Formula & Space group & System & Theory & Calculated band gap [eV] & experiment \\
\hline
TiPtSn & P63/mmc & on the lattice of TiPtAl & LAK & 0.00 & - \\
In$_2$SnSe & I$\bar{4}$2d & - & r2SCAN+D3(BJ) & 0.00 & - \\
CsRbAu$_2$ & P4/mmm & - & PBE0 & 1.49 & - \\
CsCuAlF6 & Pnma & - & hybrid DFT (HSE06) & 4.58 & - \\
NaTlCa$_2$Cl$_6$ & R3 & - & hybrid DFT (HSE06) & 5.30 & - \\
COS & R3m & at 4 GPa & HSE06+D3 & 5.50 & - \\
ScFe$_2$Ga & Pmma & - & DFT (r2SCAN) & 0.00 & - \\
NaLi$_3$(NO$_3$)$_4$ & R32 & - & hybrid DFT (HSE06) & 4.92 & - \\
Sr$_2$CuGe & R3m & - & DFT (r2SCAN) & 0.00 & - \\
InAlN$_2$ & Pmn2$_1$ & -0.8% uniaxial strain along [010] & DFT (LDA) & 1.24 & Al0.5In0.5N (alloy, wurtzite, P63mc): optical gap = 2.56 eV (film, sputtered on sapphire, degenerate n-type 10^20-10^21 cm-3, Burstein-Moss shifted) \\
Ba$_2$CaF$_6$ & Immm & - & hybrid DFT (HSE06) & 8.66 & - \\
wurtzite GaP & - & -1.5% biaxial strain in the (11-20) plane & MGGAC & 1.87 & GaP (wurtzite, P63mc): band gap = 2.13 eV (nanostructure, 4 K) \\
Ca$_5$Zr$_3$F$_{22}$ & P2$_1$2$_1$2 & - & DFT (r2SCAN) & 6.22 & - \\
SrZn$_7$O$_8$ & P3m1 & - & hybrid DFT (HSE06) & 2.64 & - \\
Sn5STe4 & Imm2 & +1.5% biaxial strain in the (100) plane & hybrid DFT (HSE06) & 0.32 & - \\
Cs$_2$Li$_4$PSb & Pmm2 & - & hybrid DFT (HSE06) & 1.24 & - \\
Cu$_3$In$_3$Ga$_2$P$_2$S$_6$ & P$\bar{4}$2c & - & hybrid DFT (HSE06) & 1.63 & - \\
GaAl$_3$P$_2$As$_2$ & C2 & - & hybrid DFT (HSE06) & 1.93 & - \\
HfTi$_4$S$_{10}$ & C2/m & +1.6% biaxial strain in the (001) plane, other dimensions held & PBEsol0 & 1.56 & - \\
Cm$_2$O$_2$(SO$_4$) & C2/c & - & hybrid DFT (HSE06) & 5.94 & - \\
α-SnSe & - & - & G0W0 with spin-orbit coupling & 0.99 & band gap = 0.9 eV (orthorhombic) \\
ZrFe$_4$Al$_8$ & I4/mmm & at 5 GPa & DFT (r2SCAN) & 0.00 & - \\
Ga2GeS & I-42d & - & hybrid DFT (HSE06) & 1.57 & - \\
LaBi$_3$Mo$_4$N$_{12}$ & C2 & - & hybrid DFT (HSE06) & 1.86 & - \\
C$_{16}$H$_{12}$F$_2$N$_2$O & P$\bar{1}$ & - & hybrid DFT (HSE06) & 2.89 & - \\
SiC & P63mc & - & GW (G0W0@r2SCAN) & 3.22 & SiC (6H, P63mc): band gap = 3.0 eV (UV-Vis-NIR transmission) \\
TaMo$_2$O$_8$ & P$\bar{3}$m1 & - & hybrid DFT (HSE06) & 0.00 & - \\
Sr3Ga2S6 & C2/c & - & hybrid DFT (HSE06) & 3.99 & - \\
Cs$_2$KGdCl$_6$ & Fm$\bar{3}$m & - & hybrid DFT (HSE06) & 6.47 & - \\
Al$_{0.969}$B$_{0.031}$As & F$\bar{4}$3m & random mixed crystal & hybrid DFT (HSE06) & 2.05 & - \\
Yb(BH$_4$)$_2$ & P4$_2$/m & - & hybrid DFT (HSE06) & 3.36 & - \\
Na$_3$LiZr$_3$Se$_8$ & R$\bar{3}$m & - & hybrid DFT (HSE06) & 1.15 & - \\